{"formula": "ZnLi7", "sg": "Fm-3m, cubic", "xc": "PBEsol", "density of states within about 0.2 eV of the Fermi level [states/eV per atom]": 0.465}
{"formula": "ZnB4Se3", "sg": "P-43m, cubic", "xc": "r2SCAN", "electronic permittivity by r2SCAN": 20.65}
{"formula": "Mn2Fe2OsF15", "sg": "C2/c, monoclinic", "xc": "r2SCAN+U", "shear modulus [GPa]": 22, "Young's modulus [GPa]": 50}
{"formula": "W4Se5Te3", "sg": "P3m1, trigonal", "case": "+2% uniaxial strain along [1-100]", "xc": "r2SCAN+rVV10", "lattice constant a [Å]": 3.432, "lattice constant c [Å]": 27.03, "density [g/cm³]": 9.221, "mean distance to the nearest neighbour [Å]": 2.598, "shortest distance from W to its first shell of neighbours [Å]": 2.541, "longest distance from W to its first shell of neighbours [Å]": 2.719}
{"formula": "Rb2U2ZrSe6", "sg": "C2/m", "xc": "HSE06", "theoretical band gap [eV]": 0.4}
{"formula": "α-Sr2VO4", "sg": "I4/mmm", "observed": "Sr2VO4 (I4/mmm): band gap 0.2 eV (film, optical conductivity)", "xc": "HSE06", "theoretical band gap [eV]": 2.4}
{"formula": "Ba2MgH6", "sg": "P-3m1, trigonal", "xc": "r2SCAN", "density [g/cm³]": 3.99, "energy above competing phases [meV/atom]": -23, "cohesive energy [eV/atom]": 2.77}
{"formula": "FeNi3Pd4", "sg": "C2/m, monoclinic", "xc": "r2SCAN", "field gradient Vzz (Fe) [×10²¹ V/m²]": -1.33, "field gradient's asymmetry (Fe)": 0.54}
{"formula": "C16H16N2O2Pd", "sg": "P2_1/c, monoclinic", "xc": "r2SCAN+rVV10 shifted to the HSE06 gap", "refractive index at 589 nm (nearly perpendicular to the ab plane)": 1.73, "refractive index at 589 nm (along b)": 1.98, "refractive index at 589 nm (at 7° from a)": 2.48}
{"formula": "SrGeSe2", "sg": "Pmn21", "xc": "r2SCAN+rVV10", "formation energy [eV/atom]": -1.2}
{"formula": "strontium bromapatite (Sr5(PO4)3Br)", "xc": "r2SCAN shifted to the HSE06 gap", "refractive index at long wavelengths": 1.70, "electronic permittivity": 2.88, "refractive index at 589 nm": 1.71, "birefringence at long wavelengths": 0.011, "birefringence at 589 nm": 0.012, "Abbe number": 64}
{"formula": "GaNpSn2Br8", "sg": "P2/m, monoclinic", "xc": "r2SCAN+U", "magnetic moment [μB/atom]": 0.3}
{"formula": "LuScSe2", "sg": "P4/mmm, tetragonal", "xc": "HSE06", "lowest optical phonon at the zone centre (negative if imaginary) [cm⁻¹]": 32.27}
{"formula": "USiO4", "sg": "I4_1/amd, tetragonal", "observed": "density 7.155 g/cm³ (coffinite (zircon type), 298 K, X-ray diffraction)", "xc": "r2SCAN+U", "density [g/cm³]": 7.14}
{"formula": "In6Ge2IrO8", "sg": "Fm-3m", "xc": "r2SCAN", "theoretical band gap with spin-orbit coupling [eV]": 0.00}
{"formula": "BaMg2P2", "sg": "I4/mmm", "xc": "r2SCAN", "theoretical widest gap near the Fermi level [eV]": 1.059, "theoretical gap between filled and empty levels [eV]": 1.059}
{"formula": "Sr2SnS3", "sg": "C2/c", "xc": "PBEsol", "formation energy [eV/atom]": -1.6}
{"formula": "YZnAl", "sg": "Pnma, orthorhombic", "xc": "r2SCAN", "electrons per atom (filled shells, Y 4d)": 2.3, "band centre from the Fermi level (filled shells, Y 4d) [eV]": -2.01, "electrons per atom (filled shells, Zn 3d)": 9.9, "band centre from the Fermi level (filled shells, Zn 3d) [eV]": -7.42, "electrons per atom (filled shells, Al 3p)": 2.8, "band centre from the Fermi level (filled shells, Al 3p) [eV]": -2.23}
{"formula": "TaIrGe", "sg": "Pnma", "case": "interstitial H", "xc": "r2SCAN", "remark": "in a cell of 24 atoms", "binding energy of one added H atom [eV]": -0.70, "volume that one added H atom takes up [Å³]": 2.1}
{"formula": "HfGeTe", "sg": "P4/nmm, tetragonal", "xc": "r2SCAN", "resistivity at 300 K [μΩ cm]": 16}
{"formula": "Fe8Al", "sg": "I4/mmm", "xc": "PBEsol", "remark": "without LO-TO splitting", "highest zone-center phonon [cm-1]": 364}
{"formula": "lacunar spinel GeV4S8", "xc": "r2SCAN", "mean phonon frequency (Ge) [cm-1]": 198, "mean phonon frequency (V) [cm-1]": 227, "mean phonon frequency (S) [cm-1]": 267}
{"formula": "Al(SeO4)F", "sg": "C2/c, monoclinic", "xc": "r2SCAN", "static dielectric constant": 6}
{"formula": "AgCuInGaSe2Te2", "sg": "C2, monoclinic", "xc": "HSE06", "volume [Å³/atom]": 28}
{"formula": "Ca2PdPt3Sb4", "sg": "P-4m2, tetragonal", "xc": "r2SCAN", "field gradient Vzz (Ca) [×10²¹ V/m²]": 0.50, "field gradient's asymmetry (Ca)": 0.46, "quadrupole coupling size (Ca) [MHz]": 0.497, "highest NQR line (Ca) [MHz]": 0.104}
{"formula": "Fe4IrRhSi2", "sg": "P-4m2", "xc": "vdW-DF-cx", "magnetic moment [μB/atom]": 1.2}
{"formula": "TiPd12Sb3", "sg": "P4/mmm", "xc": "r2SCAN", "states at the Fermi level per eV per atom of its element (Ti 3d)": 1.01, "states at the Fermi level per eV per atom of its element (Pd 4d)": 0.46, "states at the Fermi level per eV per atom of its element (Sb 5s)": 0.054, "states at the Fermi level per eV per atom of its element (Sb 5p)": 0.95}
{"formula": "Y6MoO12", "sg": "R-3, rhombohedral", "case": "-1.5% uniaxial strain along [11-20]", "xc": "PBEsol", "lowest optical phonon at the zone centre (negative if imaginary) [cm⁻¹]": 107.0, "mean electronic relative permittivity": 4.918, "long-wavelength refractive index (mean over directions)": 2.217}
{"formula": "MnFe2Ni3", "sg": "P4/mmm", "xc": "PBEsol", "lowest optical phonon at the zone centre (negative if imaginary) [cm⁻¹]": 139.9}
{"formula": "Ca3In2Al", "sg": "P4/mmm", "xc": "PBEsol", "lowest optical phonon at the zone centre (negative if imaginary) [cm⁻¹]": 71.22}
{"formula": "β-TeO3", "case": "Ni dopant on a Te site (NiTe)", "xc": "r2SCAN with HSE06 band edges", "transition level above valence band (+3/+1) [eV]": 1.09, "transition level below conduction band (+3/+1) [eV]": 1.84, "transition level above valence band (+1/0) [eV]": 1.17, "transition level below conduction band (+1/0) [eV]": 1.76, "transition level above valence band (0/-1) [eV]": 1.49, "transition level below conduction band (0/-1) [eV]": 1.44}
{"formula": "LiCoPaO4", "sg": "Imma, orthorhombic", "xc": "r2SCAN+U", "electron effective mass [m_e]": 11.00}